We ran PBEsol+D3(BJ) on Al$_5$GaS$_6$ (space group No. 8) and found that its orientationally averaged effective hole mass (harmonic average) is 1.123 m_0.
We ran PET-OMat-S (machine-learned potential) on In2CoNiSb2 (space group R3m) (+1% biaxial strain in the (10-10) plane) (remark: without LO-TO splitting) and found that its maximum zone-center phonon frequency (no LO-TO splitting) is 182 cm^-1.
We ran HSE06 on a substitutional Cu impurity at the Li site in lithium cyanamide (space group No. 139) and found that its (+/0) donor level above the valence band is 0.73 eV and its (+/0) donor level below the conduction band is 4.16 eV.
When GaPO4 (P3121) is measured, the electronic permittivity is 2.57 (optical). When GaPO4 (cristobalite type) is measured, the refractive index is 1.56 (at 589 nm). When low-cristobalite gallium phosphate is calculated with r2SCAN, the high-frequency dielectric constant is 2.46, the ionic dielectric constant ε$_{ion}$ is 2.27, the real part of the refractive index is 1.57, the double refraction is 0.008, the electronic zero-frequency reflectivity R(0) is 0.049 and the electronic polarizability is 6.53 Å³ per formula unit.
We ran r²SCAN+rVV10 on monolayer α-In2Se3 (octahedral In down) on In(001) and found that its ideal work of separation (unrelaxed) is 0.504 J/m², its sheet-to-surface distance is 2.951 Å and its work function Φ of the contact is 4.046 eV.
We ran r²SCAN+rVV10 on In$_2$Bi (space group No. 194) and found that its ε$_2$ at 0.5 eV excluding the intraband (Drude) term is 125, its ε$_2$ at 0.75 eV excluding the intraband (Drude) term is 97, its ε$_2$ at 1 eV excluding the intraband (Drude) term is 73, its ε$_2$ at 1.25 eV excluding the intraband (Drude) term is 55, its ε$_2$ at 1.5 eV excluding the intraband (Drude) term is 40 and its ε$_2$ at 2 eV excluding the intraband (Drude) term is 32.
We ran r²SCAN+rVV10 on melt-quenched amorphous Ta-Si-O (cation ratio Ta:Si = 77:23) (remark: a learned potential made the glass) and found that its high-frequency dielectric constant is 3.81 and its static dielectric constant ε$_0$ is 15.5.
We ran r²SCAN+rVV10 on SrCaSb (space group No. 139) (at T = 300 K) and found that its frequency below which phonons contribute 50% of κ$_L$ is 62 cm^-1 and its frequency below which phonons contribute 90% of κ$_L$ is 161 cm^-1.
When FeZr2F11 (space group Ibam) is calculated with r²SCAN+U, the theoretical band-gap energy is 3.6 eV.
When BaCr2O4 (space group Pmmn) is calculated with HSE06, on the structure from r²SCAN+U, of the electrons alone, at long wavelengths, the n (HSE06) is 2.015 and the birefringence at the HSE06 level is 0.111.
We ran r2SCAN on VW$_2$Mo$_5$ (space group No. 139) and found that its DOS(E$_F$) is 0.47 per eV per atom.
We ran r2SCAN on CaSiTeO$_6$(0001) (space group No. 149) and found that its surface ionisation energy is 4.8 eV.
When Ti8O15 (space group P1) is calculated with HSE06, the theoretical band-gap energy is 1.2 eV.
When sulfur dioxide (space group No. 41) (1 GPa) is calculated with rVV10, the lowest Γ-point phonon frequency excluding acoustic modes (imaginary reported as negative) is 80.82 cm^-1.
We ran r2SCAN on Zn$_2$GaAl$_6$ (space group No. 12) and found that its unscreened Drude ħω_p is 9.32 eV, its unscreened plasma energy (minimum over polarisation directions) is 8.84 eV, its lowest plasmon energy is 14.81 eV, its localized surface plasmon resonance quality factor −ε$_1$/ε$_2$ at 633 nm is 2.5, its solar absorptivity of the opaque material is 9 % and its T$_{vis}$ of a 10 nm film is 9 %.
We ran r2SCAN on CeIr2B2C (space group I4/mmm) and found that its resistivity × MFP, worst axis is 46.7 ×10⁻¹⁶ Ω m².
When ZrCuAuAl (space group No. 186) is calculated with r2SCAN, the avg. Bader vol. (Zr) is 14.3 Å^3, the avg. Bader vol. (Cu) is 16.6 Å^3, the avg. Bader vol. (Au) is 26.4 Å^3 and the avg. Bader vol. (Al) is 10.4 Å^3.
We ran r2SCAN on Th2ScB6C3 (space group P6/mmm) and found that its abs(C$_Q$) for Sc is 0.692 MHz, its Sc NQR frequency ν$_{NQR}$ (highest line) is 0.148 MHz, its electric field gradient (EFG) V$_{zz}$ at boron nuclei is 1.14 ×10²¹ V/m², its B quadrupolar asymmetry parameter η$_Q$ is 0.41, its abs(C$_Q$) for B is 1.12 MHz and its B NQR frequency ν$_{NQR}$ (highest line) is 0.577 MHz.
When AgCuIn$_2$Te$_4$ (space group No. 82) is calculated with r²SCAN+rVV10, the rms displacement of Ag along c at 298 K is 0.161 Å, the 298 K rms displacement ⟨u_⊥c²⟩^(1/2) of silver atoms is 0.167 Å, the rms displacement of Cu along c at 298 K is 0.144 Å, the 298 K rms displacement ⟨u_⊥c²⟩^(1/2) of copper atoms is 0.148 Å, the rms displacement of In along c at 298 K is 0.127 Å and the 298 K rms displacement ⟨u_⊥c²⟩^(1/2) of indium atoms is 0.130 Å.
We ran r²SCAN+rVV10 on Au(AsF$_6$)$_2$ (space group No. 2) and found that its average Bader charge of Au is 1.32 e, its average Bader charge of As is 3.24 e and its average Bader charge of F is -0.65 e.
When Ag$_8$Ga$_3$ (space group No. 12) is calculated with r2SCAN, the R at λ = 450 nm is 70 %, the R at λ = 550 nm is 74 %, the R at λ = 633 nm is 75 % and the R at λ = 650 nm is 76 %.
When CoSbO3 (space group P-3) is calculated with r²SCAN+U+rVV10, the magnetic moment per atom is 0.0 μB per atom.
When P42/mnm ZnF2(100) on F-43m ZnSe(110) is calculated with r²SCAN+rVV10 with HSE06 band edges, the valence band lineup (ZnF$_2$ measured from ZnSe) is -3.76 eV and the conduction band lineup (ZnF$_2$ measured from ZnSe) is 0.0543 eV.
We ran OFR2 on CaSe2 (space group Pna21) and found that its theoretical band-gap energy is 1.4 eV.
When Mg$_2$Ag$_3$Ga (space group No. 65) is calculated with r2SCAN, the unscreened plasma frequency is 7.01 eV, the rms electron group velocity at E$_F$ is 12.1 ×10⁵ m/s, the ρ·λ is 12.6 ×10⁻¹⁶ Ω m², the minimum plasma frequency is 6.25 eV, the largest principal value of ω$_p$ is 7.55 eV and the ρλ product along the best axis is 11.1 ×10⁻¹⁶ Ω m².
When Fe$_6$C (space group No. 162) is calculated with r2SCAN, the magnetic moment per atom is 2.2 μB per atom.
We ran r2SCAN on LaIrZn$_2$ (space group No. 63) and found that its elastic stiffness constant C$_{44}$ is 28.3 GPa, its elastic stiffness constant C$_{55}$ is 61.2 GPa and its elastic stiffness constant C$_{66}$ is 13.2 GPa.
When Si$_4$B$_2$O$_{11}$ (space group No. 12) (scheme: MBD-FI, parts: layers) is calculated with HSE06+TS (on r²SCAN+rVV10's structures), the HSE06+TS exfoliation energy is 7.7 meV Å⁻².
We ran r2SCAN on Ra2B2O5 (space group P-1) and found that its elastic stiffness constant C$_{24}$ is -3.8 GPa, its elastic stiffness constant C$_{25}$ is -1.0 GPa, its elastic stiffness constant C$_{26}$ is 14.5 GPa, its elastic stiffness constant C$_{34}$ is -25.2 GPa, its elastic stiffness constant C$_{35}$ is 5.7 GPa and its elastic stiffness constant C$_{36}$ is 5.1 GPa.
We ran HSE06 on Ga$_2$SnTe (space group No. 122) and found that its theoretical band-gap energy is 0.7 eV.
We ran r2SCAN on Mg$_6$InSn$_{12}$ (space group No. 148) and found that its resistivity × MFP, worst axis is 15.4 ×10⁻¹⁶ Ω m².
When In$_2$SeBr$_6$ (space group No. 87) is calculated with HSE06, the volumetric mass density is 4.463 g/cm³, the mean nearest-neighbour (NN) spacing is 2.771 Å, the unit-cell edge length a is 7.362 Å, the lattice constant c is 10.82 Å and the average distance between In and its 12 nearest neighbours is 3.738 Å.